Simulation summary

Ba2BiNbO6 (space group C2/m, No. 12) (-0.8% [001] uniaxial strain) was studied in G0W0+BSE, where its real part of the complex refractive index at 589 nm with excitonic effects equals 2.573. Within HSE06+BSE, Li2S4SiZn (space group I-4, No. 82) is found to have a real part of the complex refractive index at 589 nm with excitonic effects of 2.313. monoclinic hafnium dioxide (space group P21/c, No. 14) ([001], [010] shear strain component = +2.25%) was studied in G0W0+BSE, where its real part of the complex refractive index at 589 nm with excitonic effects equals 2.203. When HfO2 (monoclinic, P21/c) is measured, the refractive index is 2.01 (film, at 550 nm, spectroscopic ellipsometry). Within HSE06+BSE, RhC6N6H3 (space group P-31m, No. 162) is found to have a real part of the complex refractive index at 589 nm with excitonic effects of 1.767. CdLaLuSiO6 (space group R3) (on the lattice of MgLaLuSiO6) was studied in HSE06+BSE, where its real part of the complex refractive index at 589 nm with excitonic effects equals 2.112. Within HSE06+BSE, zincblende magnesium selenide (+1.2% biaxial strain parallel to (111)) is found to have a real part of the complex refractive index at 589 nm with excitonic effects of 2.460. Experiment gives unstrained MgSe (phase not stated) a refractive index of 2.42 (at 589 nm).